PBEsol+DMFT at 600 K with a fixed double counting, paramagnetic gives HfTi₃ (P6/mmm) (double counting: fixed, bands: pbesol, kelvin: 600) a PM-state E_gap (DMFT) of 0.0 eV, a DMFT mass renormalization of 1.19, a γ_DMFT per f.u. of 9.6 mJ/(mol K²), a max. long-lived local moment mz (DMFT, PM phase) of 0.17 μB and a maximum instantaneous local moment along a single axis (DMFT) of 1.68 μB.

PBEsol+DMFT at 600 K, paramagnetic predicts that Ti₆SiN₄ (P6₃/mmc) (double counting: following, bands: pbesol, kelvin: 600) has a PM-state E_gap (DMFT) of 0.0 eV, a DMFT mass renormalization of 1.20, a γ_DMFT per f.u. of 19.4 mJ/(mol K²), a long-time μ_loc (DMFT) of 0.21 μB and a DMFT local moment μ_loc (instantaneous) of 1.55 μB.

r2SCAN+DMFT at 600 K with J = 0.3 eV, paramagnetic gives Nb₂VN₃ (P6₃/mmc) (j: 0.3, double counting: following, bands: r2scan, kelvin: 600) a PM-state E_gap (DMFT) of 0.0 eV, a max. long-lived local moment mz (DMFT, PM phase) of 0.57 μB and a maximum instantaneous local moment along a single axis (DMFT) of 1.69 μB.

r2SCAN+DMFT at 600 K with a fixed double counting, paramagnetic predicts that Nb₂Mn₄Ga₃C₃ (Cmcm) (double counting: fixed, bands: r2scan, kelvin: 600) has a PM-state E_gap (DMFT) of 0.0 eV, a max. long-lived local moment mz (DMFT, PM phase) of 1.21 μB and a maximum instantaneous local moment along a single axis (DMFT) of 2.29 μB.

PBEsol+DMFT at 600 K with a fixed double counting, paramagnetic gives HfMn (Pm-3m) a PM-state E_gap (DMFT) of 0.0 eV, a DMFT mass renormalization of 2.00, a γ_DMFT per f.u. of 18.2 mJ/(mol K²), a maximum instantaneous local moment along a single axis (DMFT) of 2.27 μB and a max. long-lived local moment mz (DMFT, PM phase) of 1.20 μB.

r2SCAN+DMFT at 600 K with a fixed double counting, paramagnetic predicts that L10 FePt (P4/mmm) (double counting: fixed, kelvin: 600) has a PM-state E_gap (DMFT) of 0.0 eV.

PBEsol+DMFT at 600 K with a fixed double counting, paramagnetic gives Mn₃Pd (P4/mmm) a PM-state E_gap (DMFT) of 0.0 eV, a maximum instantaneous local moment along a single axis (DMFT) of 3.84 μB and a max. long-lived local moment mz (DMFT, PM phase) of 3.70 μB.

r2SCAN+DMFT at 600 K with a fixed double counting, paramagnetic predicts that NbVNi (Amm2) has a PM-state E_gap (DMFT) of 0.0 eV, a DMFT mass renormalization of 1.22, a γ_DMFT per f.u. of 7.7 mJ/(mol K²), a maximum instantaneous local moment along a single axis (DMFT) of 1.88 μB and a max. long-lived local moment mz (DMFT, PM phase) of 0.24 μB.

r2SCAN+DMFT at 600 K with a fixed double counting, paramagnetic gives Ti₁₁CrAl₆N₆ (P31m) (double counting: fixed, bands: r2scan, kelvin: 600) a PM-state E_gap (DMFT) of 0.0 eV, a DMFT mass renormalization of 1.28, a γ_DMFT per f.u. of 35.5 mJ/(mol K²), a max. long-lived local moment mz (DMFT, PM phase) of 0.84 μB and a maximum instantaneous local moment along a single axis (DMFT) of 2.21 μB.

PBEsol+DMFT at 600 K with a fixed double counting, paramagnetic predicts that LaCoAl₄ (Cmcm) (double counting: fixed, bands: pbesol, kelvin: 600) has a PM-state E_gap (DMFT) of 0.0 eV, a DMFT mass renormalization of 1.13, a γ_DMFT per f.u. of 6.4 mJ/(mol K²), a max. long-lived local moment mz (DMFT, PM phase) of 0.09 μB and a maximum instantaneous local moment along a single axis (DMFT) of 1.33 μB.

PBEsol+DMFT at 600 K with a fixed double counting, paramagnetic predicts that Ti₆NbRh₅ (Immm) has a PM-state E_gap (DMFT) of 0.0 eV, a DMFT mass renormalization of 1.20, a γ_DMFT per f.u. of 20.6 mJ/(mol K²), a maximum instantaneous local moment along a single axis (DMFT) of 1.73 μB and a max. long-lived local moment mz (DMFT, PM phase) of 0.10 μB.

PBEsol+DMFT at 600 K with a fixed double counting, paramagnetic predicts that B2 CoGa (double counting: fixed, bands: pbesol, kelvin: 600) has a PM-state E_gap (DMFT) of 0.0 eV, a DMFT mass renormalization of 1.54, a γ_DMFT per f.u. of 3.9 mJ/(mol K²), a max. long-lived local moment mz (DMFT, PM phase) of 0.22 μB and a maximum instantaneous local moment along a single axis (DMFT) of 1.38 μB.

PBEsol+DMFT at 600 K with a fixed double counting, paramagnetic predicts that FeCo₄Al₅ (P4/mmm) has a PM-state E_gap (DMFT) of 0.0 eV, a DMFT mass renormalization of 1.74, a γ_DMFT per f.u. of 17.2 mJ/(mol K²), a maximum instantaneous local moment along a single axis (DMFT) of 1.79 μB and a long-time μ_loc (DMFT) of 0.78 μB.

r2SCAN+DMFT at 600 K with a fixed double counting, paramagnetic gives Fe₂CuBe₂Al (P4/mmm) (double counting: fixed, bands: r2scan, kelvin: 600) a PM-state E_gap (DMFT) of 0.0 eV, a max. long-lived local moment mz (DMFT, PM phase) of 1.34 μB and a maximum instantaneous local moment along a single axis (DMFT) of 2.02 μB.

PBEsol+DMFT at 600 K with J = 0.38 eV and a fixed double counting, paramagnetic gives full-Heusler Co₂MnGa (j: 0.38, double counting: fixed, bands: pbesol, kelvin: 600) a PM-state E_gap (DMFT) of 0.0 eV, a max. long-lived local moment mz (DMFT, PM phase) of 2.23 μB and a maximum instantaneous local moment along a single axis (DMFT) of 2.68 μB. When Co2MnGa (Fm-3m) is measured, the band gap is 0 eV (a metal, no gap).

PBEsol+DMFT at 600 K with a fixed double counting, paramagnetic gives NbCrSi (P-62m) a PM-state E_gap (DMFT) of 0.0 eV, a DMFT mass renormalization of 2.10, a γ_DMFT per f.u. of 15.3 mJ/(mol K²), a maximum instantaneous local moment along a single axis (DMFT) of 2.33 μB and a max. long-lived local moment mz (DMFT, PM phase) of 1.10 μB.